[r²SCAN] orthorhombic lutetium platinum silicide LuPt2Si in Pnma, no. 62: shear modulus μ = 65.3 GPa, elastic modulus (E) = 174 GPa, Poisson ratio = 0.33, D_calc = 14.6 g/cc, K = 166 GPa, universal anisotropy index A^U = 0.39
[HSE06+SOC] rhombohedral silver bismuth indium sulfide AgBiIn4S8 in R3m, no. 160: undoped a-axis Seebeck coefficient at 600 K = -403 μV K⁻¹, undoped a-axis Seebeck coefficient at 900 K = -280 μV K⁻¹, Seebeck coefficient along c at zero doping and T = 600 K = -335 μV K⁻¹, Seebeck coefficient along c at zero doping and T = 900 K = -236 μV K⁻¹
[r2SCAN+U] Sr3CoScO6 in R-3c, at 600 K: wavenumber below which vibrational modes carry 50% of the heat current = 94 1/cm, wavenumber below which vibrational modes carry 90% of the heat current = 334 1/cm
[r2SCAN+rVV10 with HSE06 band edges] monoclinic GeSi2As3 in C2/m, no. 12, Se_As defect, site 4i at 0.04 0 0.33: transition level ε(+1/0) measured from the VBM = 1.01 eV, transition level ε(+1/0) measured down from the CBM = 0.24 eV, transition level ε(0/-1) measured from the VBM = 1.13 eV, transition level ε(0/-1) measured down from the CBM = 0.12 eV
[r2SCAN+U] monoclinic francium tungsten fluoride Fr2WF7 in C2/c, no. 15: separation of the two highest valence bands in the VBM spin channel = 0.00 eV, absolute energy difference between the majority- and minority-spin VBMs = 2.44 eV
[r2SCAN+rVV10] hexagonal C(0001)/LaP(100) interface (remark: this method failed a lab check: work of separation): work of separation = 0.38 J/m^2
[r²SCAN] CaPd2Cd in I4/mmm: D_calc = 8.11 g/cc, energy relative to competing phases = 38 meV per atom, energy of cohesion = 3.42 eV per atom, density of states at the Fermi level = 0.28 per eV per atom
[r²SCAN] MgCu8In3 in P3m1: ħω_p = 4.79 eV, rms band velocity at the Fermi level = 7.20 ×10⁵ m/s, resistivity–mean free path product (ρλ) = 17.2 ×10⁻¹⁶ Ω m², minimum plasma frequency = 3.46 eV, maximum Drude plasma frequency = 5.33 eV, ρλ along the most favorable axis = 14.9 ×10⁻¹⁶ Ω m²
[r²SCAN] SrNi4Au8 in I4/mmm: shortest Ni–Ni bond length = 2.62 Å, minimum nickel–gold bond distance d_min = 2.64 Å, minimum strontium–gold bond distance d_min = 3.08 Å
[r2SCAN with HSE06 band edges] IrSbP in P21/c, Ir vacancy, in the growth that favours it most (remark: further charges may be stable): ΔE_f(q = 0) with the Fermi energy at the VBM = 4.19 eV, ΔE_f(q = -1) with the Fermi energy at the VBM = 4.96 eV, ΔE_f(q = -2) with the Fermi energy at the VBM = 5.92 eV
[PET-MAD-S 1.6 (machine-learned potential)] (100)-oriented tetragonal zirconium niobium nitride ZrNb2N surface in P4/nmm, no. 129, 6.6 Å film: surface energy σ = 2.61 J/m^2
[r2SCAN+SOC] monoclinic Zn2Cd2Te3Se in C2, no. 5: intrinsic thermopower at 600 K = -664 μV K⁻¹, intrinsic thermopower at 900 K = -436 μV K⁻¹
[DD-RSH-CAM] antifluorite Be2C, Ga_Be defect: transition level ε(+1/0) measured from the VBM = 2.05 eV, transition level ε(+1/0) measured down from the CBM = 0.02 eV
[r2SCAN+D4] NbSbO4 in Pna21: E_f = -2.35 eV per atom
[HSE06+SOC] half-Heusler SnNiTi, electrons in the conduction band: S (600 K, doping 1e+18 cm⁻³) = -415 μV K⁻¹, S (600 K, doping 1e+19 cm⁻³) = -434 μV K⁻¹, S (600 K, doping 1e+20 cm⁻³) = -246 μV K⁻¹, S (600 K, doping 1e+21 cm⁻³) = -89 μV K⁻¹
[PBEsol] cubic TiRuPtZn intermetallic in F-43m, no. 216: average volume per atom = 13.9 A^3/atom
[r2SCAN+rVV10] Pa-3 RuTe2(100) on I4/mmm Ca4Bi2O(001): work of separation = 0.775 J/m^2, shortest distance across the interface = 2.98 Å, dipole potential step across the interface = 1.19 eV
[r²SCAN] tetragonal Sc2PdZn intermetallic in P4/mmm, no. 123: principal component of the electric field gradient at the scandium site = -0.10 ×10²¹ V/m², EFG asymmetry (Sc) = 0.00, Sc quadrupolar coupling constant C_Q (absolute value) = 0.554 MHz, highest Sc NQR frequency = 0.119 MHz, principal component of the electric field gradient at the palladium site = -3.23 ×10²¹ V/m², EFG asymmetry (Pd) = 0.00
[HSE06] Ba2AgIn2 in C2/m, (010) surface, 10.4 Å film: computed band-gap energy = 0.00 eV
[PBEsol] tetragonal zinc iron antimonide ZnFeSb in P4/nmm, no. 129, on the lattice of CuFeSb (remark: without LO-TO splitting): highest phonon wavenumber at q = 0 (without LO–TO splitting) = 267 1/cm
[r²SCAN] hexagonal CaNi3Zn2 intermetallic in P6/mmm, no. 191: average atomic basin volume of calcium from Bader analysis = 13.1 Å^3, average atomic basin volume of nickel from Bader analysis = 15.5 Å^3, average atomic basin volume of zinc from Bader analysis = 13.8 Å^3
[r²SCAN] hexagonal niobium sulfide NbS in P-6m2, no. 187, -0.75% uniaxial strain along [1-100]: average volume per atom = 15.6 A^3/atom; vs expt.: unstrained NbS (P-6m2): volume = 15.55 Å³/atom (diffraction)
[r²SCAN] ScZrCoGe2 in C2/m: computed band-gap energy = 0.00 eV
[PBEsol] scheelite-type WBaO4, Gd_W defect, 1 in 4: substitution energy = 5.52 eV
[HSE06] tetragonal magnesium mercury zinc selenide Mg2HgZnSe4 in I-42m, no. 121: computed band-gap energy = 2.09 eV
[r2SCAN with HSE06 band edges] monoclinic calcium aluminum phosphide Ca3Al2P4 in C2/c, no. 15, O_P defect, site 8f at 0.16 0.09 0.94 (remark: further charges may be stable): transition level ε(+1/-1) measured from the VBM = 1.74 eV, transition level ε(+1/-1) measured down from the CBM = 0.19 eV
[r2SCAN+SOC] Bi2Sn2Se5 in P-3m1, holes (remark: The undoped crystal's own electrons and holes change the coefficient by 10 μV/K or more up to 10¹⁹ per cm³ at 300 K, up to 10²⁰ at 600 K and up to 10²⁰ at 900 K, and the second set's often at heavier doping and lower temperature too. Those values hang on the gap, and on giving electrons and holes the same relaxation time. r2SCAN usually makes a gap too narrow. HSE06 gives these bands a gap of 0.14 eV): S (600 K, doping 1e+18 cm⁻³) = 121 μV K⁻¹, S (600 K, doping 1e+19 cm⁻³) = 149 μV K⁻¹, S (600 K, doping 1e+20 cm⁻³) = 226 μV K⁻¹, S (600 K, doping 1e+21 cm⁻³) = 100 μV K⁻¹
[r²SCAN] orthorhombic CuKPO4 in Pbca, no. 61: distance to the convex hull = 0.0 meV per atom, energy of cohesion = 4.80 eV per atom, D_calc = 3.20 g/cc
[r²SCAN] tetragonal Ta2CrRu intermetallic in P4/mmm, no. 123: second-order elastic constant C11 = 474 GPa, second-order elastic constant C12 = 151 GPa, second-order elastic constant C13 = 149 GPa, second-order elastic constant C33 = 475 GPa, second-order elastic constant C44 = 84.2 GPa, second-order elastic constant C66 = 92.1 GPa
[r²SCAN] tetragonal actinium magnesium thallium hydride AcMgTlH in P4/nmm, no. 129: ħω_p = 3.73 eV, rms band velocity at the Fermi level = 5.60 ×10⁵ m/s, resistivity–mean free path product (ρλ) = 20.8 ×10⁻¹⁶ Ω m², minimum plasma frequency = 3.06 eV, maximum Drude plasma frequency = 4.02 eV, ρλ along the most favorable axis = 17.7 ×10⁻¹⁶ Ω m²
[LDA] In2Ga5PSb6 in R3m, on the lattice of In2Ga5PAs6: mean density of states in a window of roughly ±0.4 eV centred on E_F = 0.070 states/eV per atom
[r2SCAN+SOC] Zn2SnSiAs4 in I-4, electrons: S (600 K, doping 1e+18 cm⁻³) = -354 μV K⁻¹, S (600 K, doping 1e+19 cm⁻³) = -213 μV K⁻¹, S (600 K, doping 1e+20 cm⁻³) = -128 μV K⁻¹